DFT results

tetragonal Zr3Ir (space group I-42m) / r2SCAN / E_hull: 1 meV per atom / cohesive energy Ec: 6.62 eV per atom / total DOS at the Fermi energy: 1.00 per eV per atom / γ_band: 9.44 mJ/(mol K²) / ρ: 9.30 g/cm³ / energy of formation including the spin-orbit interaction: -0.577 eV per atom [observed: Sommerfeld coefficient 17.88 mJ/(mol K²) (from the heat capacity, on a polycrystal)]
stannite copper cadmium germanium sulfide (Cu2CdGeS4) / r2SCAN / Cv (T = 50 K): 57.6 J/(mol K) / Cv (T = 100 K): 110.4 J/(mol K) / Cv (T = 200 K): 163.2 J/(mol K) / Cv (T = 298 K): 181.6 J/(mol K) / Cv (T = 600 K): 194.4 J/(mol K) / Cv (T = 1000 K): 197.6 J/(mol K)
Ti2AlN (space group P63/mmc) / r2SCAN with the coupling to phonons / electronic heat capacity coefficient calculated with r2SCAN, after any correction for spin-orbit interaction: 5.52 mJ/(mol K²) [observed: Sommerfeld coefficient 5.92 mJ/(mol K²) (MAX phase, low-temperature heat capacity)]
monoclinic Mg5Al7O16 (space group P2/m) / r2SCAN / Cv (T = 50 K): 17 J/(mol K) / Cv (T = 100 K): 104 J/(mol K) / Cv (T = 200 K): 336 J/(mol K) / Cv (T = 298 K): 479 J/(mol K) / Cv (T = 600 K): 630 J/(mol K) / Cv (T = 1000 K): 672 J/(mol K)
cubic Y12Pd6In (space group Im-3) / r2SCAN / E_hull: 16 meV per atom / cohesive energy Ec: 4.68 eV per atom / total DOS at the Fermi energy: 0.81 per eV per atom / γ_band: 36.3 mJ/(mol K²) / ρ: 6.09 g/cm³
rhombohedral Cr2RhC (space group R-3m) / r2SCAN / E_hull: 77 meV per atom / cohesive energy Ec: 5.01 eV per atom / total DOS at the Fermi energy: 0.88 per eV per atom / γ_band: 8.32 mJ/(mol K²) / ρ: 8.15 g/cm³
orthorhombic BaCuTe2O7 (space group Ama2) / r2SCAN / Cv (T = 50 K): 42 J/(mol K) / Cv (T = 100 K): 97 J/(mol K) / Cv (T = 200 K): 172 J/(mol K) / Cv (T = 298 K): 212 J/(mol K) / Cv (T = 600 K): 255 J/(mol K) / Cv (T = 1000 K): 267 J/(mol K)
tetragonal SrMnPF (space group P4/nmm) / r2SCAN / vibrational entropy S_vib at T = 50 K: 8.4 J/(mol K) / vibrational entropy S_vib at T = 100 K: 32.4 J/(mol K) / vibrational entropy S_vib at T = 200 K: 80.0 J/(mol K) / vibrational entropy S_vib at T = 298 K: 114.8 J/(mol K) / vibrational entropy S_vib at T = 600 K: 180.8 J/(mol K) / vibrational entropy S_vib at T = 1000 K: 231.2 J/(mol K)
monoclinic Ni5Si (space group Cm) / r2SCAN / E_hull: 108 meV per atom / cohesive energy Ec: 4.84 eV per atom / total DOS at the Fermi energy: 1.10 per eV per atom / γ_band: 15.54 mJ/(mol K²) / ρ: 8.47 g/cm³
trigonal Mo3AlNi2 (space group P3m1) / PBEsol+DMFT / Sommerfeld coefficient γ: 16.200 mJ/(mol K²)
monoclinic Mn2TaSe6 (space group C2/m) / r2SCAN+rVV10 / E_hull: 25 meV per atom / cohesive energy Ec: 4.25 eV per atom / total DOS at the Fermi energy: 0.35 per eV per atom / γ_band: 7.47 mJ/(mol K²) / ρ: 6.44 g/cm³ / energy of formation including the spin-orbit interaction: -0.748 eV per atom
hexagonal CaTa4S8 (space group P6_3/mmc) / r2SCAN / E_hull: 0.0 meV per atom / cohesive energy Ec: 5.90 eV per atom / total DOS at the Fermi energy: 0.28 per eV per atom / γ_band: 8.6 mJ/(mol K²) / ρ: 6.14 g/cm³ / energy of formation including the spin-orbit interaction: -1.467 eV per atom
monoclinic BaPt2SnBi (space group P2_1/m) / r2SCAN+rVV10 / E_hull: 11 meV per atom / cohesive energy Ec: 4.88 eV per atom / total DOS at the Fermi energy: 0.45 per eV per atom / γ_band: 5.25 mJ/(mol K²) / ρ: 11.41 g/cm³ / energy of formation including the spin-orbit interaction: -0.726 eV per atom
tetragonal LaMnRuGe2 (space group I-4m2) / r2SCAN / E_hull: 17 meV per atom / cohesive energy Ec: 4.92 eV per atom / total DOS at the Fermi energy: 0.33 per eV per atom / γ_band: 3.85 mJ/(mol K²) / ρ: 7.76 g/cm³
monoclinic LaRhZn3 (space group P2_1/m) / r2SCAN / E_hull: 91 meV per atom / cohesive energy Ec: 3.22 eV per atom / total DOS at the Fermi energy: 0.47 per eV per atom / γ_band: 5.50 mJ/(mol K²) / ρ: 7.98 g/cm³
monoclinic ScZr2TaC4 (space group P2/m) / r2SCAN / E_hull: 29 meV per atom / cohesive energy Ec: 7.62 eV per atom / total DOS at the Fermi energy: 0.14 per eV per atom / γ_band: 2.56 mJ/(mol K²) / ρ: 7.68 g/cm³ / energy of formation including the spin-orbit interaction: -0.886 eV per atom
tetragonal Ba8Al (space group I4/mmm) / r2SCAN / cohesive energy Ec: 2.21 eV per atom / total DOS at the Fermi energy: 0.97 per eV per atom / γ_band: 20.52 mJ/(mol K²) / ρ: 3.56 g/cm³
orthorhombic Mg2RhP (space group Amm2) / r2SCAN / E_hull: 114 meV per atom / cohesive energy Ec: 3.68 eV per atom / total DOS at the Fermi energy: 0.26 per eV per atom / γ_band: 2.44 mJ/(mol K²) / ρ: 4.45 g/cm³
tetragonal CaPd14Bi (space group P4/mmm) / r2SCAN / E_hull: 29 meV per atom / cohesive energy Ec: 4.05 eV per atom / total DOS at the Fermi energy: 1.13 per eV per atom / γ_band: 42.7 mJ/(mol K²) / ρ: 11.32 g/cm³ / energy of formation including the spin-orbit interaction: -0.174 eV per atom
Co2ZnAl (space group P4/mmm) / r2SCAN / E_hull: 102 meV per atom / cohesive energy Ec: 3.83 eV per atom / total DOS at the Fermi energy: 0.54 per eV per atom / γ_band: 5.12 mJ/(mol K²) / ρ: 7.51 g/cm³
AcS (space group Fm-3m) / r2SCAN+rVV10 / E_hull: 0.0 meV per atom / cohesive energy Ec: 5.79 eV per atom / total DOS at the Fermi energy: 0.53 per eV per atom / γ_band: 2.48 mJ/(mol K²) / ρ: 7.68 g/cm³ / energy of formation including the spin-orbit interaction: -2.320 eV per atom
monoclinic KScH2As2O8 (space group C2/c) / r2SCAN / vibrational entropy S_vib at T = 50 K: 28 J/(mol K) / vibrational entropy S_vib at T = 100 K: 81 J/(mol K) / vibrational entropy S_vib at T = 200 K: 183 J/(mol K) / vibrational entropy S_vib at T = 298 K: 267 J/(mol K) / vibrational entropy S_vib at T = 600 K: 454 J/(mol K) / vibrational entropy S_vib at T = 1000 K: 612 J/(mol K)
rhombohedral Ca2IrCu3 (space group R-3m) / r2SCAN / E_hull: 0.0 meV per atom / cohesive energy Ec: 4.10 eV per atom / total DOS at the Fermi energy: 0.33 per eV per atom / γ_band: 4.68 mJ/(mol K²) / ρ: 7.65 g/cm³ / energy of formation including the spin-orbit interaction: -0.262 eV per atom
double perovskite Mn2FeSbO6 / r2SCAN+U / vibrational entropy S_vib at T = 50 K: 11 J/(mol K) / vibrational entropy S_vib at T = 100 K: 47 J/(mol K) / vibrational entropy S_vib at T = 200 K: 129 J/(mol K) / vibrational entropy S_vib at T = 298 K: 199 J/(mol K) / vibrational entropy S_vib at T = 600 K: 351 J/(mol K) / vibrational entropy S_vib at T = 1000 K: 473 J/(mol K)
rhombohedral MoS2 (moly disulfide) (space group R-3m) / PBEsol+DMFT / Sommerfeld coefficient γ: 3.195 mJ/(mol K²)
monoclinic FeZr2S4 (space group Cm) / r2SCAN / Cv (T = 50 K): 29.4 J/(mol K) / Cv (T = 100 K): 82.6 J/(mol K) / Cv (T = 200 K): 137.9 J/(mol K) / Cv (T = 298 K): 156.1 J/(mol K) / Cv (T = 600 K): 169.4 J/(mol K) / Cv (T = 1000 K): 172.9 J/(mol K)
rhombohedral RbTiTe2 (space group R-3m), double counting: fixed, bands: pbesol, kelvin: 600 / PBEsol+DMFT at 600 K with a fixed double counting / magnetic-ion character at the poorer band edge in DMFT, set to 0 if gapless or if a wide band determines the gap: 0.00 % / electronic heat capacity coefficient by DMFT: 29.2 mJ/(mol K²)
monoclinic BeBO3 (space group P2_1/c) / r2SCAN, quasi-harmonic to first order, at constant pressure, with the electrons' part, if any / heat capacity at constant pressure at 300 K (r2SCAN): 65.5 J/(mol K)
monoclinic Sc2Zr3C4 (space group C2/m) / r2SCAN / E_hull: 16 meV per atom / cohesive energy Ec: 7.02 eV per atom / total DOS at the Fermi energy: 0.27 per eV per atom / γ_band: 5.67 mJ/(mol K²) / ρ: 5.21 g/cm³
Zn3BeS4 (space group P-43m) / r2SCAN / Cv (T = 50 K): 36.8 J/(mol K) / Cv (T = 100 K): 86.4 J/(mol K) / Cv (T = 200 K): 148.0 J/(mol K) / Cv (T = 298 K): 172.0 J/(mol K) / Cv (T = 600 K): 192.0 J/(mol K) / Cv (T = 1000 K): 196.8 J/(mol K)
X1-lanthanum monosilicate (La2SiO5) / r2SCAN / Cv (T = 50 K): 28.8 J/(mol K) / Cv (T = 100 K): 70.4 J/(mol K) / Cv (T = 200 K): 121.6 J/(mol K) / Cv (T = 298 K): 149.6 J/(mol K) / Cv (T = 600 K): 182.4 J/(mol K) / Cv (T = 1000 K): 192.8 J/(mol K)
Ge0.35Sb0.26Se0.39 glass / r2SCAN+rVV10 (remark: a learned potential made the glass) / phonon contribution to the entropy at 300 K: 4.99 k_B per atom / E_ZPE: 25.0 meV per atom